Computed values

With DFT-HSE06, we obtain for ZrHfNbN3 (P3m1) (biaxial ε_∥ = -0.75%, (0001) plane) a wavenumber of the lowest-lying optical phonon at the Brillouin zone centre (negative if imaginary) of 126.4 cm^-1. Calculations on YBe4Al (F-43m) with DFT-r2SCAN yield a magnetization M of 0.00 μB per atom. With DFT-HSE06, we obtain for wurtzstannite CZTS a volume of 20.2 Å3/atom. Measurements on Cu2ZnSnS4 (I-4) find a volume of 20.02 Å³/atom (293 K, diffraction). Calculations on a vertical Mo0.75W0.25Te2/InSe heterostructure of monolayers with r2SCAN+rVV10 with HSE06 band edges (remark: this method failed a lab check: barrier for holes) yield a valence band lineup (bottom layer measured from the top layer) of -1.411 eV. With DFT-r2SCAN, we obtain for L10 PtZn a λ_ep of 0.16, a percentage of the electron-phonon coupling constant λ from the three lowest branches of 75 %, a superconducting transition temperature of 0.00 K, an anisotropic superconducting transition temperature of 0.00 K, a γ (with electron-phonon mass enhancement) of 1.1 mJ/(K² mol of formula units) and a spin-summed density of states at the Fermi energy of 0.21 per eV per atom. With DFT-r2SCAN, we obtain for BaCa(BO3)F (BCBF) (Cm) a highest polar LO phonon frequency of 1324 cm^-1. Calculations on Y2NiP (Amm2) with DFT-r2SCAN yield an interband ε_2 at 0.5 eV of 17, an interband ε_2 at 0.75 eV of 20, an interband ε_2 at 1 eV of 22, an interband ε_2 at 1.25 eV of 16, an interband ε_2 at 1.5 eV of 20 and an interband ε_2 at 2 eV of 16. Calculations on Ba5Sr4Mg (P4/mmm) with DFT-r2SCAN yield a formation energy per atom of 0.00 eV atom⁻¹. Calculations on CrMo2Se2S4 (R3m) with r2SCAN+rVV10 yield a bulk elastic modulus of 51 GPa. Calculations on SnSi3S8 (C2) with revTPSS (remark: doubtful: it includes the strain energy of another functional's geometry) yield a formation energy per atom of -0.59 eV atom⁻¹. Calculations on Ba2TaS2Se2 (100) (I4/mmm) (9.5 Å thick film) with DFT-r2SCAN yield a calculated VBM–CBM gap of 0.00 eV. Calculations on a film of tetragonal CoPt(001) on monoclinic YTaO4(001) with r2SCAN+rVV10 yield a minimum distance across the interface d_min of 1.98 Å and an interface dipole of 0.120 eV. With r2SCAN+rVV10, we obtain for C11H7BF9N3 (P2_1) a volume of 10.2 Å3/atom. Calculations on the (010) surface plane of mattagamite (cobalt ditelluride) with DFT-r2SCAN yield a surface energy σ of 0.45 J m-2. Calculations on TlScP2S6 (Fdd2) with r2SCAN+rVV10 yield an occupied S 3p band center relative to the valence band maximum of -2.36 eV. Calculations on rock-salt LiBr (Fm-3m) with DFT-r2SCAN yield an ε(0) of 14.3. In experiments on LiBr (Fm-3m), the static permittivity is 13.23 (290 K). With r2SCAN with HSE06 band edges, we obtain for Re on a ZnTe(001) substrate (remark: this method failed a lab check: a barrier's change between two contacts on one III–V crystal; this method failed a lab check: a barrier's change between two nitrides or other such compounds on Si or Ge) an n-type barrier height of 1.66 eV and a p-type barrier height of 0.298 eV. With DFT-r2SCAN, we obtain for K4Ca2Cd2BiSb3 (Fmm2) a formation energy per atom of -0.77 eV atom⁻¹. With r2SCAN+U, we obtain for Tl2Ra2Ca3Cu4O12 (I4/mmm) (remark: One compound that might be among its lowest competing phases, Tl7Ra8Ca8Cu12O39 (structure by analogy, space group I4/mmm, with 74 atoms in its primitive cell), went uncalculated, so the energy above the hull may be too low) an energy above the ground-state hull of 16 meV atom⁻¹. With DFT-r2SCAN, we obtain for NaTeO2Cl (P2_1/m) an energy above the ground-state hull of 23 meV atom⁻¹, an E_coh of 3.51 eV atom⁻¹, a calculated density of 3.95 g/cm³ and a formation energy with SOC of -1.439 eV atom⁻¹. With DFT-r2SCAN, we obtain for Hf4C2AsS (P-6m2) (ε_[0001] = +1%, uniaxial) a DOS near E_F (about ±0.2 eV) of 0.317 states/eV per atom, a strain energy of 1.331 meV atom⁻¹ and a stress along the uniaxial loading direction (positive for tension) of 2.623 GPa. Calculations on Mg2Ni2Ge3 (C2/m) with DFT-r2SCAN yield a single-crystal elastic constant C46 of 1.8 GPa. With r2SCAN+rVV10, we obtain for CsGd2Ag3Se5 (Cmcm) a conduction-band density-of-states effective mass of 0.28 mₑ, an effective density of states in the conduction band at 300 K of 3.7e+18 cm^-3, an E(next same-spin CB) − E(lowest CB) of 0.28 eV, a m_h* of 0.61 mₑ, a hole density-of-states effective mass of 0.78 mₑ and an effective density of states in the valence band at 300 K of 1.7e+19 cm^-3. Calculations on KMnAs (P4/nmm) with r2SCAN+rVV10 yield a constant-volume specific heat capacity at 298 K of 0.424 J/g·K.